{"compound": "cubic ZrB12 (zirconium dodecaboride)", "space_group": "Fm-3m", "method": "DFT (r2SCAN)", "distance to the convex hull [meV/atom]": 17, "atomization energy per atom [eV atom⁻¹]": 6.38, "density of states at the Fermi level [per eV per atom]": 0.10, "γ_bare [mJ/(mol K²)]": 2.9, "ρ_calc [g/cm^3]": 3.63, "expt.": "Sommerfeld coefficient 4.4 mJ/(mol K²) (at low temperatures, from the heat capacity, on a single crystal), density 3.63 g/cm³ (cubic, from X-rays)"}
{"compound": "hexagonal Pd2HfAl", "space_group": "P6_3/mmc", "method": "DFT (r2SCAN)", "distance to the convex hull [meV/atom]": 0.0, "atomization energy per atom [eV atom⁻¹]": 5.38, "density of states at the Fermi level [per eV per atom]": 0.57, "γ_bare [mJ/(mol K²)]": 5.32, "ρ_calc [g/cm^3]": 10.32, "DFT+SOC formation energy [eV atom⁻¹]": -0.842}
{"compound": "tetragonal Hf2N (dihafnium nitride)", "space_group": "P4_2/mnm", "method": "DFT (r2SCAN)", "distance to the convex hull [meV/atom]": 13, "atomization energy per atom [eV atom⁻¹]": 7.19, "density of states at the Fermi level [per eV per atom]": 0.40, "γ_bare [mJ/(mol K²)]": 2.85, "ρ_calc [g/cm^3]": 13.37, "DFT+SOC formation energy [eV atom⁻¹]": -1.349}
{"compound": "orthorhombic SrY2MnN4", "space_group": "Cmcm", "method": "DFT (r2SCAN)", "distance to the convex hull [meV/atom]": 65, "atomization energy per atom [eV atom⁻¹]": 5.39, "density of states at the Fermi level [per eV per atom]": 0.11, "γ_bare [mJ/(mol K²)]": 2.08, "ρ_calc [g/cm^3]": 5.29}
{"compound": "Sc4Ga2S", "space_group": "C2/m", "method": "DFT (r2SCAN)", "distance to the convex hull [meV/atom]": 58, "atomization energy per atom [eV atom⁻¹]": 4.54, "density of states at the Fermi level [per eV per atom]": 0.74, "γ_bare [mJ/(mol K²)]": 12.25, "ρ_calc [g/cm^3]": 4.19}
{"compound": "La8CoRuPt2", "space_group": "P2/m", "method": "DFT (r2SCAN)", "distance to the convex hull [meV/atom]": 80, "atomization energy per atom [eV atom⁻¹]": 4.97, "density of states at the Fermi level [per eV per atom]": 0.78, "γ_bare [mJ/(mol K²)]": 22.0, "ρ_calc [g/cm^3]": 7.05, "DFT+SOC formation energy [eV atom⁻¹]": -0.472}
{"compound": "tetragonal ordered Ta0.625Nb0.375", "space_group": "P4/mmm", "method": "DFT (r2SCAN)", "distance to the convex hull [meV/atom]": 9, "atomization energy per atom [eV atom⁻¹]": 7.38, "density of states at the Fermi level [per eV per atom]": 1.31, "γ_bare [mJ/(mol K²)]": 3.09, "ρ_calc [g/cm^3]": 13.61, "DFT+SOC formation energy [eV atom⁻¹]": 0.000}
{"compound": "LuGa3", "space_group": "Pm-3m", "method": "DFT (r2SCAN)", "distance to the convex hull [meV/atom]": 0.0, "atomization energy per atom [eV atom⁻¹]": 3.71, "density of states at the Fermi level [per eV per atom]": 0.41, "γ_bare [mJ/(mol K²)]": 3.88, "ρ_calc [g/cm^3]": 8.84, "expt.": "Sommerfeld coefficient 8.52 mJ/(mol K²) (below 8 K, from the heat capacity, on a single crystal)"}
{"compound": "orthorhombic YCoNi", "space_group": "Imma", "method": "DFT (r2SCAN)", "distance to the convex hull [meV/atom]": 60, "atomization energy per atom [eV atom⁻¹]": 4.71, "density of states at the Fermi level [per eV per atom]": 0.71, "γ_bare [mJ/(mol K²)]": 5.04, "ρ_calc [g/cm^3]": 7.46}
{"compound": "tetragonal Lu5Ir4Si10", "space_group": "P4/mbm", "method": "DFT (r2SCAN)", "distance to the convex hull [meV/atom]": 0.0, "atomization energy per atom [eV atom⁻¹]": 6.01, "density of states at the Fermi level [per eV per atom]": 0.34, "γ_bare [mJ/(mol K²)]": 15.4, "ρ_calc [g/cm^3]": 9.81, "DFT+SOC formation energy [eV atom⁻¹]": -0.914}
{"compound": "monoclinic Ag5ZnGa4", "space_group": "C2/m", "method": "DFT (r2SCAN)", "distance to the convex hull [meV/atom]": 96, "atomization energy per atom [eV atom⁻¹]": 2.65, "density of states at the Fermi level [per eV per atom]": 0.29, "γ_bare [mJ/(mol K²)]": 6.8, "ρ_calc [g/cm^3]": 8.37}
{"compound": "orthorhombic YCoGa", "space_group": "Pnma", "method": "DFT (r2SCAN)", "distance to the convex hull [meV/atom]": 52, "atomization energy per atom [eV atom⁻¹]": 4.35, "density of states at the Fermi level [per eV per atom]": 0.59, "γ_bare [mJ/(mol K²)]": 4.17, "ρ_calc [g/cm^3]": 6.62}
{"compound": "CdSnSb2", "space_group": "I-42d", "method": "r2SCAN+rVV10", "distance to the convex hull [meV/atom]": 0.0, "atomization energy per atom [eV atom⁻¹]": 2.65, "density of states at the Fermi level [per eV per atom]": 0.001, "γ_bare [mJ/(mol K²)]": 0.012, "ρ_calc [g/cm^3]": 5.73, "DFT+SOC formation energy [eV atom⁻¹]": -0.054}
{"compound": "La2In3Si2", "space_group": "C2/m", "method": "DFT (r2SCAN)", "distance to the convex hull [meV/atom]": 60, "atomization energy per atom [eV atom⁻¹]": 4.07, "density of states at the Fermi level [per eV per atom]": 0.35, "γ_bare [mJ/(mol K²)]": 5.74, "ρ_calc [g/cm^3]": 6.47}
{"compound": "orthorhombic ZrTaRh2", "space_group": "Amm2", "method": "DFT (r2SCAN)", "distance to the convex hull [meV/atom]": 61, "atomization energy per atom [eV atom⁻¹]": 6.78, "density of states at the Fermi level [per eV per atom]": 0.70, "γ_bare [mJ/(mol K²)]": 6.64, "ρ_calc [g/cm^3]": 11.66, "DFT+SOC formation energy [eV atom⁻¹]": -0.654}
{"compound": "tetragonal Ba2VS4", "space_group": "I4/mmm", "method": "DFT (r2SCAN)", "distance to the convex hull [meV/atom]": 89, "atomization energy per atom [eV atom⁻¹]": 4.76, "density of states at the Fermi level [per eV per atom]": 0.36, "γ_bare [mJ/(mol K²)]": 6.02, "ρ_calc [g/cm^3]": 4.37}
{"compound": "tetragonal La5Sb2NSe", "space_group": "P4/mmm", "method": "r2SCAN+rVV10", "distance to the convex hull [meV/atom]": 113, "atomization energy per atom [eV atom⁻¹]": 5.27, "density of states at the Fermi level [per eV per atom]": 0.75, "γ_bare [mJ/(mol K²)]": 15.93, "ρ_calc [g/cm^3]": 6.43, "DFT+SOC formation energy [eV atom⁻¹]": -1.472}
{"compound": "orthorhombic ZrCo5Ga7", "space_group": "Imm2", "method": "DFT (r2SCAN)", "distance to the convex hull [meV/atom]": 45, "atomization energy per atom [eV atom⁻¹]": 4.04, "density of states at the Fermi level [per eV per atom]": 0.48, "γ_bare [mJ/(mol K²)]": 14.8, "ρ_calc [g/cm^3]": 8.24}
{"compound": "hexagonal LaMnGe3", "space_group": "P6_3/mmc", "method": "DFT (r2SCAN)", "distance to the convex hull [meV/atom]": 50, "atomization energy per atom [eV atom⁻¹]": 4.27, "density of states at the Fermi level [per eV per atom]": 0.42, "γ_bare [mJ/(mol K²)]": 5.00, "ρ_calc [g/cm^3]": 6.80}
{"compound": "tetragonal FeZn3", "space_group": "P4/mmm", "method": "DFT (r2SCAN)", "distance to the convex hull [meV/atom]": 25, "atomization energy per atom [eV atom⁻¹]": 2.27, "density of states at the Fermi level [per eV per atom]": 0.32, "γ_bare [mJ/(mol K²)]": 3.00, "ρ_calc [g/cm^3]": 7.88}
{"compound": "tetragonal Rh2HfAl", "space_group": "I4/mmm", "method": "DFT (r2SCAN)", "distance to the convex hull [meV/atom]": 0.0, "atomization energy per atom [eV atom⁻¹]": 6.30, "density of states at the Fermi level [per eV per atom]": 0.27, "γ_bare [mJ/(mol K²)]": 2.56, "ρ_calc [g/cm^3]": 11.14, "DFT+SOC formation energy [eV atom⁻¹]": -1.097}
{"compound": "orthorhombic WCrP", "space_group": "Pnma", "method": "DFT (r2SCAN)", "distance to the convex hull [meV/atom]": 136, "atomization energy per atom [eV atom⁻¹]": 5.19, "density of states at the Fermi level [per eV per atom]": 0.56, "γ_bare [mJ/(mol K²)]": 3.96, "ρ_calc [g/cm^3]": 11.56, "DFT+SOC formation energy [eV atom⁻¹]": -0.228}
{"compound": "orthorhombic FrCuNiF6", "space_group": "Imma", "method": "r2SCAN+U", "distance to the convex hull [meV/atom]": 0.0, "density of states at the Fermi level [per eV per atom]": 0.08, "γ_bare [mJ/(mol K²)]": 1.71, "ρ_calc [g/cm^3]": 5.68, "DFT+SOC formation energy [eV atom⁻¹]": -2.274}
{"compound": "tetragonal Gd2IrAl4Ge2", "space_group": "I4/mmm", "method": "DFT (r2SCAN)", "distance to the convex hull [meV/atom]": 0.0, "atomization energy per atom [eV atom⁻¹]": 4.99, "density of states at the Fermi level [per eV per atom]": 0.22, "γ_bare [mJ/(mol K²)]": 4.59, "ρ_calc [g/cm^3]": 7.21, "DFT+SOC formation energy [eV atom⁻¹]": -0.842}